Calculations on monoclinic tricalcium dinitride [C2/m, no. 12] with r²SCAN yield a highest phonon frequency of 578 cm-1, a highest longitudinal phonon frequency at gamma of 578 cm-1, a mean phonon frequency of 264 cm-1, a Debye temperature of the mean phonon frequency of 507 K, a widest phonon gap of 0 cm-1 and a zero point energy of 49.2 meV/atom.

With r²SCAN, we obtain for AlB2-type zirconium boride [P6/mmm, no. 191] a highest phonon frequency of 789 cm-1, a mean phonon frequency of 485 cm-1, a Debye temperature of the mean phonon frequency of 931 K, a widest phonon gap of 115 cm-1, a zero point energy of 90.3 meV/atom and an isochoric specific heat at 298 K of 0.424 J/(g K). When it is measured, the Debye temperature is 910 K.

Calculations on monoclinic LaAs2P [Pm, no. 6] with r²SCAN (remark: may be too low, without LO-TO splitting) yield a highest phonon frequency of 363 cm-1.

Calculations on spinel tritin tetranitride [Fd-3m, no. 227] with r²SCAN yield a highest phonon frequency of 741 cm-1, a mean phonon frequency of 385 cm-1, a Debye temperature of the mean phonon frequency of 738 K, a widest phonon gap of 72 cm-1, a zero point energy of 71.6 meV/atom and an isochoric specific heat at 298 K of 0.311 J/(g K).

Calculations on hexagonal Zr6CuBi2 [P-62m, no. 189] with r²SCAN yield a highest phonon frequency of 252 cm-1, a mean phonon frequency of 141 cm-1, a Debye temperature of the mean phonon frequency of 270 K, a widest phonon gap of 6 cm-1, a zero point energy of 26.1 meV/atom and an isochoric specific heat at 298 K of 0.209 J/(g K).